DFT results

DFT-r2SCAN gives Al1 O7 Pa1 W1 [R3m, #160] a ρ$_{calc}$ of 4.09 g/cc and a cohesive energy per atom of 6.78 eV/atom. DFT-PBEsol gives rock-salt LaTe [Fm$\bar{3}$m, #225] (at 3 GPa) (remark: doubtful) a λ$_{ep}$ of 0.419. r²SCAN, from the optical spectrum predicts that Ca2Pd2Hg [Immm] has a free-carrier plasma energy of 5.24 eV. DFT-r2SCAN gives Bi1 Hf2 S1 [P$\bar{6}$m2, #187] a volume of 21 A^3/atom. r²SCAN+D3 gives Se6 Sr2 Ti1 Zr1 [P2$_{1}$/m, #11] a calculated bandgap of 0.1 eV. PET-OMAD-S+D3(BJ) (machine-learned potential) predicts that Cd1 S2 Zn1 [P$\bar{4}$m2, #115] (+2.4% (001) biaxial strain) (remark: without LO-TO splitting) has a highest optical phonon frequency at Γ of 304 cm^-1. Measurements on bulk O2 Zr1 (tetragonal, P42/nmc) find a band gap of 5.8 eV. optB88-vdW predicts that a (100)-oriented O2 Zr1 surface [P4$_{2}$/nmc, #137] (t$_{film}$ = 5.4 Å) has a calculated bandgap of 2.5 eV. PET-OMAD-S (machine-learned potential) gives B6 Y1 [Pm$\bar{3}$m, #221] a volume of 10 A^3/atom. r²SCAN+rVV10 gives Ag2 Ni1 O2 [C2/m, #12] (remark: the magnetic order is undecided) a highest magnetic moment on any atom of 0.89 Bohr magnetons, a saturation magnetization of 0.00 T, an unsigned degree of spin polarisation at E$_{F}$ of 0.0 % and an energy of the lowest non-ferromagnetic order relative to the ferromagnetic state of -1 meV per magnetic atom. HSE06, with the vacuum from r²SCAN+rVV10 predicts that a (001)-oriented Nb2 O13 Se2 Te1 surface [C2, #5] has a surface IP_HSE06 of 9.85 eV and an EA (HSE06, most stable surface) of 5.66 eV. r²SCAN+rVV10 gives Cs3 Cu1 O3 [C2/m, #12] a volume of 22 A^3/atom. DFT-PBE predicts that B2 LiAu has an E$_{f}$ of -0.5 eV/atom. r²SCAN+rVV10 gives Be1 Mo1 N4 Zn2 [Pna2$_{1}$, #33] a ρ$_{calc}$ of 5.58 g/cc, an energy above the lowest-energy combination of other phases of 27 meV atom⁻¹ and a cohesive energy per atom of 4.62 eV/atom. DFT-r2SCAN gives Ni3 S2 Th2 [Cmcm, #63] a total magnetic moment per atom of 0.0 μB per atom. Experimentally, TlBSe3 (Cc) has a volume of 24.00 Å³/atom (diffraction). HSEsol gives TlBSe3 [Cc] a volume of 24 A^3/atom. When CrCl3 (R-3) is measured, the optical gap is 1.76 eV (single crystal, low-temperature absorbance). PBEsol+DMFT at 600 K, paramagnetic gives rhombohedral CrCl3 [R-3] (double counting: following, kelvin: 600) a DMFT band gap in the paramagnetic phase of 1.9 eV, a largest dynamically screened local magnetic moment along a single axis in the paramagnetic phase (DMFT) of 3.0 Bohr magnetons and a maximum DMFT instantaneous local moment √⟨m_z²⟩ of 3.21 Bohr magnetons. DFT-PBEsol gives W2 Zr1 [Fd$\bar{3}$m, #227] a λ$_{ep}$ of 0.217 and a mean free path l$_{e}$ of conduction electrons at room temperature of 14.01 nm. r²SCAN with the coupling to phonons gives S2 Sc1 Y1 [Fd$\bar{3}$m, #227] a linear specific heat coefficient at the r2SCAN level of 8.07 mJ/(mol K²). DFT-r2SCAN predicts that Mg2 Ru5 Sb3 [R$\bar{3}$m, #166] has a volume of 16 A^3/atom. DFT (LDA) gives RuRhAgCu [F-43m] (remark: doubtful) a volume of 13 A^3/atom. DFT (LDA) gives zinc-blende BSb (remark: doubtful: the k-points may have missed a band edge, or a crossing of bands) an average electron effective mass of 0.35 mₑ. PBE+D3(BJ) gives a free-standing 2D crystal of Nb1 S3 Se1 W1 [C2/m, #12] (1L) an energy of cleavage of 0.6 J/m^2. PBE force theorem predicts that Co1 Ni2 Pt1 [I4/mmm, #139] (transition: Curie) has a θ$_{CW}$ (magnetic force theorem) of 1003 K, an energy width of the spin-wave dispersion within the force-theorem approach of 168 meV and a spin-wave stiffness D from the magnetic force theorem of 716 meV Å². DFT-r2SCAN gives Na3Fe4As2P2 [I4/mmm] a volume of 18 A^3/atom.